Within DFT-r2SCAN, monoclinic CuIn2Si2N5 in C2, No. 5 is found to have a formation energy of -0.53 eV atom⁻¹.

Within DFT (LDA), Ba4S3Te in Pmmm is found to have a formation energy of -2.10 eV atom⁻¹.

Within optB86b-vdW, Re2C in P63/mmc is found to have a formation energy of -0.10 eV atom⁻¹.

Within r²SCAN+rVV10, orthorhombic GaAl2MoTe6 in Pnma, No. 62 is found to have a formation energy of -0.39 eV atom⁻¹.

cubic Y2AuMg in Fm-3m, No. 225 was studied in MS-PBEl (remark: doubtful: it includes the strain energy of another functional's geometry), where its formation energy equals -0.48 eV atom⁻¹.

trigonal LiMgSc5V2N8 in P3m1, No. 156 was studied in DFT-r2SCAN, where its formation energy equals -1.66 eV atom⁻¹.

Within r²SCAN+rVV10, triclinic C14H14BrNO in P-1, No. 2 is found to have a formation energy of -0.14 eV atom⁻¹.

rhombohedral TiPt4 in R-3m, No. 166 was studied in SevenNet-0 (machine-learned potential), where its formation energy equals -0.36 eV atom⁻¹.

Within DFT-r2SCAN, tetragonal Zr2Zn2Ag2InAl in P-4m2, No. 115 is found to have a formation energy of -0.14 eV atom⁻¹.

Within DFT-PBEsol, orthorhombic BaSrHgP2 in Cmc21, No. 36 is found to have a formation energy of -0.91 eV atom⁻¹.

Within DFT-r2SCAN, orthorhombic MgBeO2 in Cmc21, No. 36 is found to have a formation energy of -2.87 eV atom⁻¹.

Within r²SCAN+rVV10, orthorhombic Al3Si4Sb3 in Pca21, No. 29 is found to have a formation energy of -0.09 eV atom⁻¹.

D024 TiPd3 in P63/mmc was studied in DFT-r2SCAN, where its formation energy equals -0.65 eV atom⁻¹. When it is measured, the formation enthalpy is -260 kJ/mol (powder, direct synthesis calorimetry).

Within r²SCAN+rVV10, monoclinic Rb2Hg2PdI8 in C2/m, No. 12 is found to have a formation energy of -0.75 eV atom⁻¹.

Within DFT (LDA), orthorhombic Sb4N6Se in Pnnm, No. 58 (remark: doubtful: it includes the strain energy of another functional's geometry) is found to have a formation energy of 0.80 eV atom⁻¹.

monoclinic BaHfSb2O8 in C2/m, No. 12 was studied in WC (remark: doubtful: it includes the strain energy of another functional's geometry), where its formation energy equals -2.10 eV atom⁻¹.

Within r²SCAN+rVV10, monoclinic AuGeSe3 in C2/m, No. 12 is found to have a formation energy of -0.19 eV atom⁻¹.

Within SCAN, tetragonal LaTi2Zn4 in I4/mmm, No. 139 (remark: doubtful: it includes the strain energy of another functional's geometry) is found to have a formation energy of -0.34 eV atom⁻¹.

C2H10MgN8O4 in P21/c was studied in r²SCAN+rVV10, where its formation energy equals -0.58 eV atom⁻¹.

Within r²SCAN+D3(BJ), tetragonal LiBa4AgC2O10 in I-42m, No. 121 (remark: doubtful: it includes the strain energy of another functional's geometry) is found to have a formation energy of -2.29 eV atom⁻¹.

orthorhombic ZrTiMn2Co2 in Imm2, No. 44 (1:1 superlattice) was studied in PET-OMat-S (machine-learned potential), where its formation energy equals -0.30 eV atom⁻¹.

Within optB88-vdW, Hf3Ni3Sb4 in I-43d is found to have a formation energy of -0.53 eV atom⁻¹.

Within DFT-r2SCAN, cubic Ti3InC4 in Pm-3m, No. 221 is found to have a formation energy of -0.16 eV atom⁻¹.

Within r²SCAN+SOC, rhombohedral Cd2InN in R-3m, No. 166 is found to have a formation energy of 0.34 eV atom⁻¹.

Li2U3V2O15 in I41/amd was studied in DFT-r2SCAN, where its formation energy equals -2.94 eV atom⁻¹.

cubic Nb6MoPt in Pm-3, No. 200 was studied in DFT-PBEsol, where its formation energy equals -0.22 eV atom⁻¹.

Within r²SCAN+U, orthorhombic Ba2Tb2Mn4O11 in Ibam, No. 72 is found to have a formation energy of -2.82 eV atom⁻¹.

Within r²SCAN+rVV10, orthorhombic RbI2Br in Pnma, No. 62 is found to have a formation energy of -1.01 eV atom⁻¹.

Within DFT-r2SCAN, double perovskite NaLa2RuO6 is found to have a formation energy of -2.65 eV atom⁻¹.

RuRhGaSi in F-43m was studied in DFT-r2SCAN, where its formation energy equals -0.61 eV atom⁻¹.

Within DFT-r2SCAN, MgV2B6 in R-3m is found to have a formation energy of -0.61 eV atom⁻¹.

Within DFT-r2SCAN, rhombohedral NbSb3(PO4)6 in R3, No. 146 is found to have a formation energy of -2.16 eV atom⁻¹.